Within r²SCAN+D3(BJ), α-quartz GeO2 [P3121] (-1.5% biaxial strain in the (0001) plane) (remark: without LO-TO splitting) is found to have a top zone-centre optical mode of 940 1/cm. Experimentally, unstrained GeO2 (P3121) has a highest zone-centre phonon of 960 cm⁻¹ (Raman). Within DFT-r2SCAN, triclinic W2CuBiO8 [P-1, #2] is found to have an elastic tensor component C44 of 52.0 GPa, an elastic tensor component C55 of 54.3 GPa, an elastic tensor component C66 of 49.5 GPa, an elastic tensor component C14 of 10.8 GPa, an elastic tensor component C15 of 15.4 GPa and an elastic tensor component C16 of -9.0 GPa. Within r²SCAN+rVV10, C14H12ClNO [Pc] is found to have an E_hull of 226 meV atom⁻¹, a crystal binding energy relative to isolated atoms of 5.09 eV per atom and a theoretical density of 1.47 g/cm3. orthorhombic Al2InMgBa [Imm2, #44] was studied in DFT-r2SCAN, where its per-atom electron population of the occupied Ba(5p) states equals 6.0, its barycentre of the filled part of the Ba 5p band referenced to the Fermi energy equals -13.61 eV, its per-atom electron population of the occupied In(5s) states equals 1.3, its barycentre of the filled part of the In 5s band referenced to the Fermi energy equals -5.77 eV, its per-atom electron population of the occupied In(5p) states equals 2.8 and its barycentre of the filled part of the In 5p band referenced to the Fermi energy equals -2.06 eV. 1T-HfS2 was studied in r²SCAN+rVV10, where its S11 + S12 at 0 K equals 5.69 1/TPa, its 0 K compliance matrix element S13 equals -1.28 1/TPa and its 0 K compliance matrix element S33 equals 29.0 1/TPa. CdBeTe2 [Pmc21] was studied in r²SCAN and r²SCAN+rVV10, where its refractive index for polarisation parallel to the a-axis equals 2.640, its index of refraction for b-polarized light equals 2.713 and its nc equals 2.714. MnPtSb [F-43m] was studied in DFT-r2SCAN (remark: without LO-TO splitting), where its top zone-centre optical mode equals 176 1/cm. Within DFT-r2SCAN, trigonal AlSrIO6 [P-31c, #163] is found to have a mh (∥ ab) of 9.5 mₑ and a m*h,∥c of 8.6 mₑ. Within r²SCAN+rVV10, Pd4AuTe8 [R-3m] is found to have an electronic DOS at the Fermi energy of 0.48 per eV per atom. Within MS1, fcc Ar (pressure: 6 GPa) (remark: doubtful) is found to have a direction-averaged hole mass mh (harmonic mean) of 1.495 mₑ. orthorhombic MgCu2SiSe2S2 [Fmm2, #42] was studied in GW (G₀W₀@r²SCAN), where its renormalisation factor Z at the valence-band maximum equals 0.71 and its Z(CBM) equals 0.79. AlB2-type MgB2 [P6/mmm] was studied in rev-vdW-DF2, where its longitudinal sound speed equals 10.8 km/s, its vT equals 6.71 km/s and its TD equals 1012 K. Experiment gives it a Debye temperature of 965 K (polycrystal, calorimetric). Within DFT-r2SCAN, orthorhombic ordered Ta0.25Nb0.75Ir [Pmma, #51] is found to have a per-atom electron population of the occupied Ta(5d) states of 3.9, a barycentre of the filled part of the Ta 5d band referenced to the Fermi energy of -2.82 eV, a per-atom electron population of the occupied Nb(4d) states of 4.2, a barycentre of the filled part of the Nb 4d band referenced to the Fermi energy of -2.76 eV, a per-atom electron population of the occupied Ir(5d) states of 7.9 and a barycentre of the filled part of the Ir 5d band referenced to the Fermi energy of -3.31 eV. The (10-10) surface of MgHgSe2 [P3m1] (ending in HgSe over MgSe, from the bulk band edges) was studied in DFT-HSE06, where its surface electron affinity χ equals 5.10 eV. monoclinic Cr4Ba3Na2F20 [P2_1/c, #14] was studied in r²SCAN+U, where its per-atom electron population of the occupied Ba(5p) states equals 6.0, its mean energy of the filled barium 5p states measured from the valence band edge equals -10.35 eV, its per-atom electron population of the occupied Cr(3d) states equals 3.9, its mean energy of the filled chromium 3d states measured from the valence band edge equals -2.11 eV, its per-atom electron population of the occupied F(2p) states equals 5.7 and its mean energy of the filled fluorine 2p states measured from the valence band edge equals -3.59 eV. zinc blende TiN was studied in MEAM (force field), where its energy relative to the rock-salt phase equals 1752 meV atom⁻¹. Within r²SCAN+U, rhombohedral MgTiMoP3O12 [R3c, #161] is found to have a per-atom electron population of the occupied Ti(3d) states of 1.9, a mean energy of the filled titanium 3d states measured from the valence band edge of -5.74 eV, a per-atom electron population of the occupied Mo(4d) states of 4.0, a mean energy of the filled molybdenum 4d states measured from the valence band edge of -2.97 eV, a per-atom electron population of the occupied P(3p) states of 1.0 and a mean energy of the filled phosphorus 3p states measured from the valence band edge of -7.12 eV. Within WC, hexagonal VRbBr3 [P6_3/mmc, #194] (remark: not the ground state) is found to have a maximum local spin moment of 2.502 μB. As measured, it has an ordered moment of 1.53 μB (for V, neutron diffraction). green phase CuTm2BaO5 was studied in DFT-r2SCAN, where its density of states effective mass for electrons equals 12 mₑ, its 300 K effective density of conduction-band states NC equals 1e+21 per cm³, its splitting between the lowest CB and the next like-spin CB equals 0.00 eV, its hole effective mass equals 15 mₑ, its m*_DOS,h equals 13 mₑ and its 300 K effective density of valence-band states NV equals 1.2e+21 per cm³. tetragonal Au5CaBaSi2 [P4/mmm, #123] was studied in DFT-r2SCAN, where its average Bader charge of Ba equals 1.43 e, its average Bader charge of Ca equals 1.46 e, its average Bader charge of Au equals -0.97 e and its average Bader charge of Si equals 0.97 e. a Cu(001)/α-silicon nitride-type Si3N4(0001) stack was studied in r²SCAN+rVV10, where its interfacial distance equals 1.60 Å. Within DFT-r2SCAN, Nd3HgHf3SbO14 [P3121] is found to have an elastic shear modulus of 91 GPa and a Young's modulus of elasticity of 233 GPa. The sulfur vacancy in monoclinic InCuSrS3 [P2_1/m, #11] (reduced coordinates (0.78, 0.25, 0.47), position 2e) was studied in r²SCAN with HSE06 band edges, where its transition level ε(2+/0) measured from the VBM equals 0.54 eV and its transition level ε(2+/0) measured down from the CBM equals 1.13 eV. Within r²SCAN+rVV10, hexagonal BiSr2LiTe [P6_3/mmc, #194] is found to have a bulk elastic modulus of 35 GPa. Within DFT-r2SCAN, orthorhombic MnZrB4 [Pbam, #55] is found to have an elastic tensor component C44 of 191 GPa, an elastic tensor component C55 of 198 GPa and an elastic tensor component C66 of 249 GPa. Within DFT-r2SCAN, orthorhombic Zn2Au2Y3Si4 [Immm, #71] is found to have a volume of 19.1 Å^3/atom. tetragonal Rh3MgLa2Ge4 [P-4m2, #115] was studied in DFT-r2SCAN, where its small-sphere absorption in water over the 400–700 nm range equals 22 μm²/μm³ and its small-sphere absorption in water over the 700–1350 nm range equals 6.7 μm²/μm³. tetragonal NiCa2O3Br [P4/nmm, #129] was studied in r²SCAN+U+rVV10, where its volume equals 14.8 Å^3/atom. Within DFT-r2SCAN, orthorhombic Rh2Mo [Pnma, #62] is found to have a heat of formation of -0.26 eV per atom. Within r²SCAN+U+rVV10, tetragonal MnSr2O3Br [P4/nmm, #129] is found to have a heat of formation of -2.66 eV per atom. Within r²SCAN+rVV10, orthorhombic UPb2LiS5 [Cmc2_1, #36] is found to have a hole eff. mass (a direction) of 0.39 mₑ, a m*h,∥c of 1.8 mₑ and a mh* (∥ b) of 5.0 mₑ. The neutral indium vacancy in tetragonal ordered TiIn0.5Ga0.5 [P4/mmm, #123] (supercell size: 32 atoms, reference: pure elements) was studied in DFT-HSE06 (remark: doubtful: it includes the strain energy of another functional's geometry), where its formation energy E_f equals 2.37 eV.